DFT results

With r²SCAN+U+rVV10, we obtain for Mn2Tl3KCl9 (P-3m1, #164) a magnetic moment per atom of 0.6 Bohr magnetons per atom. With r2SCAN, we obtain for Pd3Sr2Ba2 (C2/m, #12) a magnetic moment per atom of 0.0 Bohr magnetons per atom. Calculations on CeBaP2 (R-3m, #166) with r2SCAN yield a magnetic moment per atom of 0.0 Bohr magnetons per atom. With r2SCAN, we obtain for In3Pt12Mo (P4/mmm, #123) a magnetic moment per atom of 0.0 Bohr magnetons per atom. Calculations on Lu2CoRuGa2 (Pmc21) with r2SCAN yield a magnetic moment per atom of 0.0 Bohr magnetons per atom. With r2SCAN, we obtain for GaMg4Na (Pmma, #51) a magnetic moment per atom of 0.0 Bohr magnetons per atom. With r2SCAN, we obtain for Sc2Zr5In (Amm2) a magnetic moment per atom of 0.0 Bohr magnetons per atom. Calculations on NpKBr6 (C2/m, #12) with r²SCAN+rVV10 yield a magnetic moment per atom of 0.0 Bohr magnetons per atom. Calculations on ilmenite NiTiO3 (R-3) with r2SCAN (remark: in its own antiferromagnetic order) yield a magnetic moment per atom of 0.0 Bohr magnetons per atom. Experiment gives it a saturation moment per atom of 0.446 μB (in a saturating field, 1.5 K, pulsed-field magnetisation). Calculations on Mg3O2(SeO3) (R-3m) with r²SCAN+rVV10 yield a magnetic moment per atom of 0.0 Bohr magnetons per atom. With r2SCAN, we obtain for Zr4Sr4O11 (Pm, #6) a magnetic moment per atom of 0.0 Bohr magnetons per atom. Calculations on In5Se2S4 (C2/m, #12) with PBEsol yield a magnetic moment per atom of 0.0 Bohr magnetons per atom. With PBEsol, we obtain for the (110) surface of Co4NiIn5 (P4/mmm) (6.5 Å film) a magnetic moment per atom of 0.2 Bohr magnetons per atom. With r²SCAN+rVV10, we obtain for In2Te2Se (R-3m, #166) a magnetic moment per atom of 0.0 Bohr magnetons per atom. Calculations on Y12Re5C15 (P-62m) with r2SCAN (remark: the magnetic order is undecided) yield a magnetic moment per atom of 0.0 Bohr magnetons per atom. With LDA, we obtain for CoCuAl (Imma) a magnetic moment per atom of 0.3 Bohr magnetons per atom. With r²SCAN+rVV10, we obtain for Au3CuNbAs3 (P-6m2, #187) a magnetic moment per atom of 0.0 Bohr magnetons per atom. With optB86b-vdW, we obtain for IrBa2Na (Cmcm, #63) a magnetic moment per atom of 0.0 Bohr magnetons per atom. With HSE06, we obtain for CoRh2Mo (I4/mmm, #139) a magnetic moment per atom of 0.6 Bohr magnetons per atom. With PBEsol, we obtain for CoMo2Ge (F-43m, #216) (constrained to the Fe2CoGe lattice) a magnetic moment per atom of 0.1 Bohr magnetons per atom. Calculations on CoRhFeSi (F-43m, #216) (uniaxially strained by +2% along [001], zero transverse strain) with PBEsol yield a magnetic moment per atom of 1.2 Bohr magnetons per atom. Calculations on Nb2TiC3 (C2/m, #12) with r2SCAN yield a magnetic moment per atom of 0.0 Bohr magnetons per atom. Calculations on PuInRb2O6 (Fm-3m, #225) with r2SCAN yield a magnetic moment per atom of 0.0 Bohr magnetons per atom. Calculations on SrPdRhO6 (P312) with r2SCAN yield a magnetic moment per atom of 0.0 Bohr magnetons per atom.